Computed values

According to r2SCAN+SOC, LiInP2O7 (#4) has a r2SCAN+SOC band gap of 5.02 eV.
At the r2SCAN+rVV10 level, Br (#64) shows an electron DOS mass mde of 6.6 m_e, a conduction band effective density of states Nc at room temperature of 4.3e+20 cm^-3, an energy of the next conduction band above the lowest one of 0.45 eV, an effective mass (holes) of 1.6 m_e, an effective hole mass for density of states calculations of 2.8 m_e and an effective DOS Nv (T = 300 K) of 1.2e+20 cm^-3.
According to HSE06 hybrid DFT, ordered Sr0.5Ca0.5IrFeSi2 (#21) has a V/N of 16.6 A^3/atom.
According to r2SCAN meta-GGA, Ba3TiO5(100) (#140) (Ba termination above 2 O) has an outward displacement of the outermost Ba atoms relative to the slab centre of -0.36 Å.
According to r2SCAN+rVV10, K2Ge3As3 (#58) has a V/N of 27.0 A^3/atom. Experiment gives K2Ge3As3 (Pnnm) a volume of 27.01 Å³/atom (100 K, diffraction).
At the r2SCAN meta-GGA level, Ag2As3 (#12) shows a hole effective mass at 2° from [101] of 0.39 m_e, a hole effective mass along [010] of 0.95 m_e and a hole effective mass at 11° from [10−1] of 1.3 m_e.
At the r2SCAN+rVV10 level, rhombohedral Ir3Te8 shows a formation enthalpy of -0.30 eV/atom.
At the r2SCAN meta-GGA level, NaGeSbO5 (#15) (calculated at 300 K) shows a median free path ℓ of the phonons that carry heat of 20 nm, a median group velocity of heat-carrying phonons of 3.2 km s⁻¹ and a median lifetime of the phonons responsible for heat conduction of 5.6 ps.
At the r2SCAN meta-GGA level, Ba4LaTi5H6O9 (#160) shows a highest magnetic moment on any atom of 0.73 μB, a magnetisation μ0M of 0.04 T, an abs((N_↑ − N_↓)/(N_↑ + N_↓)) at EF of 97 % and a ferromagnetic stabilization energy relative to the lowest competing magnetic order of -20 meV per magnetic atom.
According to r2SCAN meta-GGA, FePd3Pt2 (#65) has an optical absorption per unit volume of a small spherical particle in water between 400 and 700 nm of 12 μm²/μm³ and an optical absorption per unit volume of a small spherical particle in water between 700 and 1350 nm of 2.8 μm²/μm³.
According to r2SCAN+D4, a neutral Va_O center in Sr3AlO4H (#140) (36-atom host supercell, chemical potentials taken from the elemental phases) has an E_f of 6.71 eV.
According to r2SCAN meta-GGA, CuMg2(PO4)2 (#2) has an electron effective mass of 28.00 m_e.
According to r2SCAN+rVV10, P6/mmm TiB2(10-12) on C2/m Lu2Si2O7(110) has a d_min (film–substrate) of 1.95 Å and a dipole-induced potential shift at the interface of -0.07 eV.
According to r2SCAN+rVV10, Cs3Ca2PaTe6 (#12) has a formation enthalpy of -1.50 eV/atom.
At the LDA (VWN) level, Ta3Mo5 (#123) shows a calculated band gap Eg of 0.00 eV.
At the r2SCAN meta-GGA level, TaIr2 (#141) shows a V/N of 15.2 A^3/atom.
At the r2SCAN+U level, BaMn(PO4)F2 (#14) shows an E_hull of 0.0 meV per atom and a ρ of 4.56 g/cm^3.
According to r2SCAN meta-GGA, BaNb2O3(PO4)2 (#167) has a mean LO phonon frequency ωLO of 70 meV.
At the r2SCAN+rVV10 level, non-crystalline In14.8Sn8.5Zn8.5W5.2O63.1 (remark: a learned potential made the glass) shows a vibrational specific heat (harmonic, T = 500 K) of 0.429 J/g·K and a vibrational specific heat (harmonic, T = 600 K) of 0.443 J/g·K.
At the r2SCAN+rVV10 level, Cs3Pb2Br3Cl4 (#71) shows a shortest Pb–Cl bond length of 2.79 Å, a shortest Pb–Br bond length of 2.94 Å, a shortest Cs–Cl bond length of 3.36 Å and a shortest Cs–Br bond length of 3.75 Å.
At the r2SCAN meta-GGA level, GaPd6Te (#123) shows an incompressibility of 159 GPa.
At the r2SCAN+rVV10 level, non-crystalline Al29Hf9.2O61.8 (remark: a learned potential made the glass; this method failed its lab check; its conductivities tend to be low) shows a κAF at 100 K of 0.407 W m⁻¹ K⁻¹, a κAF at 150 K of 0.644 W m⁻¹ K⁻¹, a κAF at 200 K of 0.834 W m⁻¹ K⁻¹, a κAF at 250 K of 0.977 W m⁻¹ K⁻¹, a κAF at 400 K of 1.22 W m⁻¹ K⁻¹ and a κAF at 500 K of 1.30 W m⁻¹ K⁻¹.
At the r2SCAN meta-GGA level, the (001) surface of V3GeC (Cmcm) (ending in VGe over V) shows an electron work function of 4.23 eV.
According to DFT-LDA, ordered Zr1.5Ti1.5Te2 (#38) (uniaxial [100] strain of +1%) has an elastic strain energy of 1.183 meV per atom and a uniaxial stress σ (positive in tension) of 1.673 GPa.
According to r2SCAN+rVV10, tetragonal RuO2 (100) covered by tetragonal TaO2 (100) has a work of interfacial separation of 3.58 J m-2, a d_min (film–substrate) of 1.81 Å and a work function difference (film minus the substrate) of -0.873 eV.
At the r2SCAN meta-GGA level, MnPd7(041) (#65) (MnPd7 termination above MnPd7) shows a local magnetic moment of the topmost Pd atoms of 0.26 μB and a local magnetic moment of the topmost Mn atoms of 4.28 μB.
At the r2SCAN meta-GGA level, Ni2Si (P-62m) (remark: without LO-TO splitting) shows a highest phonon wavenumber at q = 0 (without LO–TO splitting) of 407 cm⁻¹.
According to DFT-LDA, PtAg2CuAl4 (#156) has an average DOS within approximately ±0.2 eV of the Fermi level of 0.183 states/eV per atom.
According to r2SCAN+rVV10, NdPmBr3 (C2/m) has a hole effective mass along [010] of 2.1 m_e, a mh* (14° from a) of 2.6 m_e and a hole effective mass at 14 degrees from the direction perpendicular to the ab plane of 7.7 m_e.
According to r2SCAN+rVV10, non-crystalline Al29.6B10.6Zr2.1O44.5N13.3 (remark: a learned potential made the glass) has an average BEC of Al of 2.77 e, an average BEC of B of 2.06 e, an average BEC of N of -2.15 e, an average BEC of O of -1.90 e and an average BEC of Zr of 4.55 e.
At the r2SCAN meta-GGA level, La2PdScO6 (#12) shows an elastic tensor component C44 of 59.3 GPa, an elastic tensor component C55 of 77.4 GPa, an elastic tensor component C66 of 54.5 GPa, an elastic tensor component C15 of -30.7 GPa, an elastic tensor component C25 of -29.6 GPa and an elastic tensor component C35 of -21.3 GPa.
At the r2SCAN meta-GGA level, Fe3In (#59) shows a total magnetic moment per atom of 2.01 μ_B/atom.